compound; symmetry; measured; functional; remark; energy of formation [eV per atom]
K5CuSb2; #166; -; HSEsol; -; -0.4
NaLiSb2O4; #2; -; r2SCAN meta-GGA; -; -1.6
Ca2MnPoO6; #11; -; r²SCAN+U; -; -2.2
Sn3Si; #42; -; DFT (PBEsol); doubtful: it includes the strain energy of another functional's geometry; 0.2
KIrCdH6; #160; -; vdW-DF3-opt2; -; -0.2
Na5(CN2)2(N3); #139; -; r2SCAN meta-GGA; -; -0.5
ScInSiGeO7; #1; -; DFT (PBE); doubtful: it includes the strain energy of another functional's geometry; -2.4
Ta7Ni6; #166; -; DFT (PBE); -; -0.3
NiMnAl2O6; #146; -; r²SCAN+U; -; -2.5
Li2IBr; #99; -; r²SCAN+D4; -; -1.5
HfZrTiN3; #156; -; PET-MAD-S 1.6 (machine-learned potential); -; -1.9
Ta2RuPt; #139; -; BLYP; -; -0.5
C3S2Cl4; #67; -; r²SCAN+D4; -; 0.0
YOCl; R-3m; YOCl (P4/nmm): formation enthalpy = -1005 kJ/mol (powder, 298 K, solution calorimetry in 4 N HCl); HSE06+D3; -; -3.4
HoMgGa; P-62m; -; r2SCAN meta-GGA; -; -0.6
Sc2Nb2C3; #166; -; r²SCAN+rVV10; -; -0.7
(H3O)K3(HSO4)4; #1; -; r²SCAN+rVV10; -; -1.5
KNa4Cl5; #87; -; r2SCAN meta-GGA; -; -2.1
V3CdN; #221; -; DFT (PBEsol); -; -0.5
Ba2LaBiO6; #12; -; HSE06 hybrid DFT; -; -2.4
NaF; Pm-3m; NaF (rock salt, Fm-3m): formation enthalpy = -136 kcal/mol; r²SCAN0; -; -2.9
β-Al2TiO5; Cmcm; formation enthalpy = -2625.5 kJ/mol (298 K); r2SCAN meta-GGA; -; -3.3
CdSnI4; C2/m; -; PET-OMat-S (machine-learned potential); doubtful: it includes the strain energy of another functional's geometry; -0.7
Al2GeSe3Br2; #164; -; r²SCAN+D4; -; -0.9